MACE-MPA-0 (machine-learned potential) predicts that Cd1 Mg2 O6 Sn3 (#99) (remark: doubtful: it includes the strain energy of another functional's geometry) has an E<sub>form</sub> of -1.59 eV per atom.
PET-MAD-S 1.6+D3(BJ) (machine-learned potential) predicts that a 2D sheet of ordered InSe<sub>0.5</sub>S<sub>0.5</sub> (#160) (thickness of 2 layers) has a cleavage energy E<sub>cl</sub> of 0.32 J/m^2.
PBE+D3(BJ) predicts that a sheet of ZrSeTe (P3m1) (3 layers) has a cleavage energy E<sub>cl</sub> of 0.51 J/m^2.
r²SCAN gives C2 N4 Th1 (#139) an E<sub>form</sub> of -0.78 eV per atom.
r²SCAN gives Cr1 F1 Li2 O2 (#12) a highest spin moment of any atom of 2.830 μB.
PW91 predicts that CrB-type TaB has an average DOS within approximately ±0.2 eV of the Fermi level of 0.207 states/eV per atom and a Fermi velocity averaged over the Fermi surface of 6.607 10⁵ m/s.
r²SCAN predicts that Pb2 S2 Se1 Sn2 Te1 (#6) (SL with (m, n) = (1, 1)) has an E<sub>form</sub> of -0.49 eV per atom.
r²SCAN+rVV10 predicts that Rb1 S4 Sn1 (#14) has a density of 3.29 g/cm3, a formation energy with respect to competing phases of -11 meV/atom and a crystal binding energy relative to isolated atoms of 3.48 eV per atom. As measured, it has a density of 3.29 g/cm³ (α, monoclinic, calculated from X-ray cell).
the Bethe-Salpeter equation (on r²SCAN's bands, from HSE06's gap) predicts that F6 Si1 Sr1 (#225) (gap: HSE06) has an excitation energy of the lowest bright exciton (using the HSE06 band gap) of 8.04 eV.
HSE06 predicts that Cl11 Ge4 Li3 (#5) has a theoretical minimum vertical gap between the valence and conduction bands of 3.28 eV.
HSE06 gives a neutral vacant O site (4-fold site) in a sheet of Al1 H1 O2 (32 atoms per supercell) (remark: doubtful) an ionization potential (IP) of 3.79 eV.
r²SCAN, of the electrons alone, at long wavelengths gives C1 N1 S2 Sc1 (#59) a birefringence Δn of 0.240 and an index of refraction of 2.092.
r²SCAN gives LuAlCO (P63mc) a density of 7.52 g/cm3, a formation energy with respect to competing phases of -1 meV/atom and a crystal binding energy relative to isolated atoms of 6.48 eV per atom.
r²SCAN+rVV10 gives the Ba1 Ni1 Sn3 (112) surface (#107) (spin-unpolarized) a surface energy σ of 0.82 J/m^2.
PBEsol predicts that N4 Nb1 Ti2 Zr1 (#99) (remark: without LO-TO splitting) has a highest Γ-point phonon frequency of 610 1/cm.
WC predicts that I1 Na1 (#225) has a hole conductivity effective mass (directional harmonic mean) of 0.739 m0.
r²SCAN gives Mo1 Tc1 (#221) a density of 10.73 g/cm3, a formation energy with respect to competing phases of 69 meV/atom, a crystal binding energy relative to isolated atoms of 5.88 eV per atom and a density of states at the Fermi energy of 1.12 per eV per atom.
r²SCAN+rVV10 predicts that Cs1 F1 O5 Ta2 (#119) has a net magnetic moment μ of 0.00 μ_B/atom.
r²SCAN predicts that Zr3P2Te (R-3m) has a hyperbolic window width ΔE of 0.00 eV, a C* (CIE L*C*h) of 14, a L* value of 76, a redness (a*) of 2, a CIELAB yellow-blue coordinate b* of 14 and a smallest principal plasma frequency ħω_p of 2.69 eV.
PBEsol gives akimotoite (MgSiO<sub>3</sub>) a C<sub>44</sub> of 102.8 GPa, a Γ-point frequency of the computational cell's topmost phonon branch of 776.0 1/cm, a Poisson's ratio (Hill) of 0.242, a longitudinal wave speed c<sub>L</sub> in a polycrystal of 9.901 km/s, a polycrystalline transverse sound velocity of 5.773 km/s and a Θ<sub>D</sub> (elastic) of 922.2 K. Measurements on it find a C44 of 104 GPa (single crystal, Brillouin spectroscopy at room conditions), a Poisson's ratio of 0.24 (akimotoite), a longitudinal speed of sound of 10.1 km/s (ilmenite, 298 K, isotropic average from elastic moduli), a transverse speed of sound of 5.89 km/s (akimotoite) and a Debye temperature of 943 K (ilmenite, from elastic constants, from room-temperature mean sound velocity).
r²SCAN predicts that Ir1 Mg3 (#185) has a V/N of 18.3 Å³ per atom. Experiment gives Ir1 Mg3 (P63/mmc) a volume of 18.43 Å³/atom (diffraction).
PBE gives Ba1 Li1 Se4 Ta1 (#82) a formation energy with respect to competing phases of 16 meV/atom.
rev-vdW-DF2 predicts that Mo2 Ta1 (#69) has a V/N of 16.4 Å³ per atom.
r²SCAN+rVV10 predicts that Hf2 Ru3 Sc1 Si3 (#46) (spin-unpolarized) has an E<sub>form</sub> of -1.00 eV per atom.
r²SCAN gives Na2Au (P6/mmm) a net magnetic moment μ of 0.00 μ_B/atom.
r²SCAN gives Al1 Cl2 N3 (#12) a high-frequency dielectric constant ε<sub>∞</sub> of 2.92.
r²SCAN gives Al1 Na1 Se2 (#122) a V/N of 26.2 Å³ per atom. In experiments on Al1 Na1 Se2 (C2/c), the volume is 24.88 Å³/atom (diffraction).
LDA gives TiTaC2 (R-3m) (remark: doubtful: it includes the strain energy of another functional's geometry) an E<sub>form</sub> of -0.86 eV per atom.
r²SCAN+rVV10 gives Ba1 In2 S6 Si1 (#1) a V/N of 24.9 Å³ per atom.
PBEsol predicts that Ag1 Cl8 Cu1 Sc2 (#81) (remark: doubtful) has a hole conductivity effective mass (directional harmonic mean) of 5.284 m0.
r²SCAN gives Na1 O6 V1 W1 (#146) a density of 5.46 g/cm3, a formation energy with respect to competing phases of 62 meV/atom and a crystal binding energy relative to isolated atoms of 5.77 eV per atom.
r²SCAN gives Li2 O4 Si1 Zn1 (#31) a static dielectric constant of 6.2.